Simulation summary

Calculations on CdSbP (Pna2₁) with HSE06 yield a calculated least direct gap of 1.36 eV and a calculated band gap with spin-orbit coupling of 1.04 eV. Calculations on TlInP2Se6 (P-1) (on the r2SCAN+rVV10 structure) with DD-RSH-CAM with spin-orbit coupling yield a calculated least direct gap of 2.61 eV. Calculations on C8H14ClN3O4S (P21) with HSE06 yield a calculated least direct gap of 4.16 eV and a calculated band gap with spin-orbit coupling of 4.16 eV. With HSE06, we obtain for Ga₃AlO₆ (R-3) a calculated least direct gap of 5.45 eV, a calculated band gap with spin-orbit coupling of 5.31 eV, a density of 5.91 g/cm³ and an energy above competing phases of 29 meV/atom. When Al0.5Ga1.5O3 (alloy, monoclinic beta, C2/m) is measured, the band gap is 5.15 eV (film, XPS energy loss onset). With HSE06, we obtain for BaCd₂O₃ (Immm) a calculated least direct gap of 2.28 eV, a calculated band gap with spin-orbit coupling of 1.58 eV, a density of 7.09 g/cm³ and an energy above competing phases of 17 meV/atom. Calculations on γ-manganese(III) oxide hydroxide with r²SCAN+U yield a calculated least direct gap of 1.77 eV. With HSE06, we obtain for LiPdF₄ (P2₁/c) a calculated least direct gap of 2.89 eV. With r²SCAN, we obtain for HgBeSe₂ (Pna2₁) a calculated least direct gap of 1.44 eV and a calculated band gap with spin-orbit coupling of 1.34 eV. With r²SCANh, we obtain for MgTiO₂F₂ (Pc) a calculated least direct gap of 4.18 eV, a density of 3.68 g/cm³ and an energy above competing phases of 138 meV/atom. Calculations on Cs₂LiRh₃F₁₂ (R-3m) with r²SCAN yield a calculated least direct gap of 1.63 eV. With HSE06, we obtain for FrFeCl3 (C2/c) a calculated least direct gap of 3.63 eV and a calculated band gap with spin-orbit coupling of 3.59 eV. With HSE06, we obtain for SnGeO₄ (P2₁/c) a calculated least direct gap of 3.14 eV and a density of 6.68 g/cm³. Calculations on CsHg₂Br₄ (P1) with HSE06 yield a calculated least direct gap of 3.21 eV. With HSE06, we obtain for monoclinic digallium trisulfide a calculated least direct gap of 3.08 eV and a calculated band gap with spin-orbit coupling of 3.08 eV. In the lab, Ga2S3 (Cc) shows an optical gap of 3.44 eV (α, monoclinic) and a band gap of 3.05 eV (monoclinic, single crystal, 300 K, thermoreflectance). With HSE06, we obtain for Tl₂MgGeCl₆ (R-3) a calculated least direct gap of 4.37 eV, a calculated band gap with spin-orbit coupling of 4.14 eV and a calculated least direct gap with spin-orbit coupling of 4.34 eV. With HSE06, we obtain for BaAuP (P2₁3) a calculated least direct gap of 1.25 eV, a calculated band gap with spin-orbit coupling of 0.90 eV and a calculated least direct gap with spin-orbit coupling of 1.06 eV. With HSE06, we obtain for CsBiCdTe₃ (Cmcm) a calculated least direct gap of 1.50 eV, a calculated band gap with spin-orbit coupling of 0.71 eV and a calculated least direct gap with spin-orbit coupling of 0.86 eV. Calculations on Ga₂GeBr₆Cl₂ (P-3) with HSE06 yield a calculated least direct gap of 3.68 eV and a calculated band gap with spin-orbit coupling of 3.60 eV. With HSE06, we obtain for CoC4O4·6H2O (P21/c) a calculated least direct gap of 3.89 eV. Calculations on Tl₂PbO₄ (Fd-3m) with HSE06 yield a calculated least direct gap of 2.28 eV. With HSE06, we obtain for tapiolite-(Mn) (manganese(II) tantalate) a calculated least direct gap of 3.12 eV. Calculations on KAgCo2Cl6 (C2/c) with HSE06 yield a calculated least direct gap of 3.71 eV. Calculations on SnB₂O₃F₂ (P31m) with GW (G0W0 from r²SCAN) yield a calculated least direct gap of 7.49 eV, a quasiparticle weight at valence top of 0.82, a quasiparticle weight at conduction bottom of 0.85, a calculated band gap with spin-orbit coupling of 7.22 eV and a calculated least direct gap with spin-orbit coupling of 7.43 eV. Experimentally, SnB2O3F2 (P31m) has a band gap of 5.1 eV (powder, UV-vis reflectance). With HSE06, we obtain for K₂DyTmS₄ (P2/m) (remark: 4f levels left out) a calculated least direct gap of 3.23 eV.